compound, symmetry, theory, result, experiment
CrW3, Fm-3m, DFT (PBEsol), direction-averaged CLTE at room temperature 4.978 ppm/K; Grüneisen parameter at room temperature 1.723; molar heat capacity at constant pressure and 300 K 95.48 J/(mol K); standard entropy at 298.15 K 122.28 J/(mol K), -
Li5NaSb2, P3m1, PET-OMAD-S (machine-learned potential), direction-averaged CLTE at room temperature 24.89 ppm/K; CTE perpendicular to c at room temperature 23.54 ppm/K; α_c at room temperature 27.58 ppm/K; Grüneisen parameter at room temperature 1.067; molar heat capacity at constant pressure and 300 K 184.24 J/(mol K); standard entropy at 298.15 K 239.84 J/(mol K), -
MgSr, Pm-3m, DFT (PBEsol), direction-averaged CLTE at room temperature 22.48 ppm/K; Grüneisen parameter at room temperature 1.220; molar heat capacity at constant pressure and 300 K 51.02 J/(mol K); standard entropy at 298.15 K 87.46 J/(mol K), -
zinc-blende GeSi, -, PET-OMAD-S (machine-learned potential), direction-averaged CLTE at room temperature 3.750 ppm/K; Grüneisen parameter at room temperature 0.508; molar heat capacity at constant pressure and 300 K 43.30 J/(mol K); standard entropy at 298.15 K 51.94 J/(mol K), -
Ca3Ga3Sn2GeH3, R3, PET-OMAD-S (machine-learned potential), direction-averaged CLTE at room temperature 19.23 ppm/K; Grüneisen parameter at room temperature 1.449; molar heat capacity at constant pressure and 300 K 246.8 J/(mol K); standard entropy at 298.15 K 361.9 J/(mol K), -
zinc-blende cadmium telluride (CdTe), F-43m, DFT (PBEsol), direction-averaged CLTE at room temperature 5.265 ppm/K; Grüneisen parameter at room temperature 0.557; molar heat capacity at constant pressure and 300 K 48.82 J/(mol K); standard entropy at 298.15 K 95.02 J/(mol K), "linear thermal expansion coefficient 4.9 10⁻⁶/K (zincblende, average), Grüneisen parameter -0.85 (zincblende, low-temperature limit, from thermal expansion), heat capacity 50.05 J/(mol K) (298.15 K), standard entropy 95.2 J/(mol K) (cubic, 298 K)"
zinc-blende boron phosphide (BP), -, DFT (PBE), direction-averaged CLTE at room temperature 3.113 ppm/K; Grüneisen parameter at room temperature 0.723; molar heat capacity at constant pressure and 300 K 29.68 J/(mol K); standard entropy at 298.15 K 20.04 J/(mol K), "linear thermal expansion coefficient 3.6 10⁻⁶/K (300 K), heat capacity 29.6 J/(mol K) (300 K), standard entropy 27 J/(mol K)"
CaPb, P4/mmm, PET-OMAD-S (machine-learned potential), direction-averaged CLTE at room temperature 15.80 ppm/K; Grüneisen parameter at room temperature 1.033; molar heat capacity at constant pressure and 300 K 49.44 J/(mol K); standard entropy at 298.15 K 93.46 J/(mol K), standard entropy 80.8 J/(mol K) (298 K)
BaHg, Pm-3m, PET-OMAD-S (machine-learned potential), direction-averaged CLTE at room temperature 24.36 ppm/K; Grüneisen parameter at room temperature 1.625; molar heat capacity at constant pressure and 300 K 51.32 J/(mol K); standard entropy at 298.15 K 118.82 J/(mol K), -
B1 cesium chloride (CsCl), -, PET-OMAD-S (machine-learned potential), direction-averaged CLTE at room temperature 43.96 ppm/K; Grüneisen parameter at room temperature 1.883; molar heat capacity at constant pressure and 300 K 52.90 J/(mol K); standard entropy at 298.15 K 105.60 J/(mol K), "CsCl (CsCl type, Pm-3m): Grüneisen parameter 2.027 (293 K); CsCl (Pm-3m): linear thermal expansion coefficient 49.7 10⁻⁶/K (298 K), standard entropy 101.17 J/(mol K) (298 K); CsCl (bcc, Pm-3m): heat capacity 52.5 J/(mol K) (298 K)"
silver indium telluride chalcopyrite (AgInTe2), -, DFT (PBEsol), direction-averaged CLTE at room temperature 5.150 ppm/K; Grüneisen parameter at room temperature 0.563; molar heat capacity at constant pressure and 300 K 97.56 J/(mol K); standard entropy at 298.15 K 189.44 J/(mol K), "linear thermal expansion coefficient 4.3 10⁻⁶/K (chalcopyrite, polycrystal)"
rock-salt titanium carbide (TiC), Fm-3m, DFT (PBEsol), direction-averaged CLTE at room temperature 5.573 ppm/K; Grüneisen parameter at room temperature 1.568; molar heat capacity at constant pressure and 300 K 34.18 J/(mol K); standard entropy at 298.15 K 23.84 J/(mol K), "linear thermal expansion coefficient 7.4 10⁻⁶/K (B1 (NaCl), MC_x), heat capacity 33.64 J/(mol K) (298 K), standard entropy 24.23 J/(mol K) (298 K)"
B6Ti2Zr, R-3m, DFT (PBEsol), direction-averaged CLTE at room temperature 4.720 ppm/K; Grüneisen parameter at room temperature 1.304; molar heat capacity at constant pressure and 300 K 136.26 J/(mol K); standard entropy at 298.15 K 90.99 J/(mol K), -
Mg3As2 (magnesium arsenide), C2/m, DFT (PBEsol), direction-averaged CLTE at room temperature 16.50 ppm/K; Grüneisen parameter at room temperature 1.527; molar heat capacity at constant pressure and 300 K 118.45 J/(mol K); standard entropy at 298.15 K 159.30 J/(mol K), -
rock-salt sodium iodide (NaI), -, PET-OMAD-S (machine-learned potential), direction-averaged CLTE at room temperature 44.04 ppm/K; Grüneisen parameter at room temperature 1.678; molar heat capacity at constant pressure and 300 K 52.26 J/(mol K); standard entropy at 298.15 K 99.10 J/(mol K), "linear thermal expansion coefficient 44.7 10⁻⁶/K (300 K), Grüneisen parameter 1.71 (NaCl structure, from thermal data), heat capacity 52.1 J/(mol K) (298.15 K, evaluated compilation), standard entropy 98.5 J/(mol K) (298 K)"
Cu, Fm-3m, PET-OMAD-S (machine-learned potential), direction-averaged CLTE at room temperature 15.72 ppm/K; Grüneisen parameter at room temperature 2.080; molar heat capacity at constant pressure and 300 K 24.20 J/(mol K); standard entropy at 298.15 K 31.75 J/(mol K), "linear thermal expansion coefficient 16 10⁻⁶/K, Grüneisen parameter 2 (fcc), heat capacity 24.5 J/(mol K) (300 K), standard entropy 33.15 J/(mol K) (native copper, 298 K)"
bcc niobium (Nb), -, DFT (PBEsol), direction-averaged CLTE at room temperature 7.175 ppm/K; Grüneisen parameter at room temperature 1.652; molar heat capacity at constant pressure and 300 K 25.08 J/(mol K); standard entropy at 298.15 K 35.58 J/(mol K), "linear thermal expansion coefficient 7.2 10⁻⁶/K, Grüneisen parameter 1.59 (298 K, ultrasonic bulk modulus with handbook expansion and heat capacity), heat capacity 25.3 J/(mol K) (293 K), standard entropy 36.5 J/(mol K) (bcc, 298 K, marked uncertain)"
delafossite copper aluminum oxide (CuAlO2), R-3m, PET-OMAD-S (machine-learned potential), direction-averaged CLTE at room temperature 6.547 ppm/K; Grüneisen parameter at room temperature 1.128; molar heat capacity at constant pressure and 300 K 71.92 J/(mol K); standard entropy at 298.15 K 67.84 J/(mol K), "linear thermal expansion coefficient 11 10⁻⁶/K (delafossite, along a), standard entropy 16 cal/(mol K) (298 K)"
rock-salt CsF, Fm-3m, DFT (PBE), direction-averaged CLTE at room temperature 43.73 ppm/K; Grüneisen parameter at room temperature 1.931; molar heat capacity at constant pressure and 300 K 52.56 J/(mol K); standard entropy at 298.15 K 97.04 J/(mol K), "linear thermal expansion coefficient 31.7 10⁻⁶/K (B1, 303 to 348 K), Grüneisen parameter 1.49 (298.15 K, thermodynamic), heat capacity 51.98 J/(mol K) (298.15 K), standard entropy 92.8 J/(mol K) (298 K)"
face-centered cubic iridium (Ir), -, PET-OMAD-S (machine-learned potential), direction-averaged CLTE at room temperature 6.945 ppm/K; Grüneisen parameter at room temperature 2.843; molar heat capacity at constant pressure and 300 K 24.31 J/(mol K); standard entropy at 298.15 K 34.24 J/(mol K), "linear thermal expansion coefficient 6.5 10⁻⁶/K (fcc, 293 to 373 K), Grüneisen parameter 2.39, heat capacity 25.8 J/(mol K) (fcc), standard entropy 35.5 J/(mol K) (298.15 K, evaluated compilation)"
rock-salt KBr, Fm-3m, DFT (PBE), direction-averaged CLTE at room temperature 43.70 ppm/K; Grüneisen parameter at room temperature 1.636; molar heat capacity at constant pressure and 300 K 52.32 J/(mol K); standard entropy at 298.15 K 99.34 J/(mol K), "linear thermal expansion coefficient 38.5 10⁻⁶/K (rocksalt), Grüneisen parameter 1.49 (high-temperature limit, thermal expansion data), heat capacity 52.3 J/(mol K) (298 K), standard entropy 96.41 J/(mol K) (B1, 298 K)"
MgAgSb, F-43m, DFT (PBEsol), direction-averaged CLTE at room temperature 16.18 ppm/K; Grüneisen parameter at room temperature 1.845; molar heat capacity at constant pressure and 300 K 74.31 J/(mol K); standard entropy at 298.15 K 118.14 J/(mol K), "linear thermal expansion coefficient 21 10⁻⁶/K (300 to 693 K, high-temperature powder X-ray diffraction)"
rock-salt scandium bismuthide (ScBi), -, PET-OMAD-S (machine-learned potential), direction-averaged CLTE at room temperature 14.44 ppm/K; Grüneisen parameter at room temperature 1.672; molar heat capacity at constant pressure and 300 K 49.04 J/(mol K); standard entropy at 298.15 K 80.66 J/(mol K), -
TiSi3Ru4, Im-3m, PET-OMAD-S (machine-learned potential), direction-averaged CLTE at room temperature 8.145 ppm/K; Grüneisen parameter at room temperature 2.097; molar heat capacity at constant pressure and 300 K 179.68 J/(mol K); standard entropy at 298.15 K 192.40 J/(mol K), -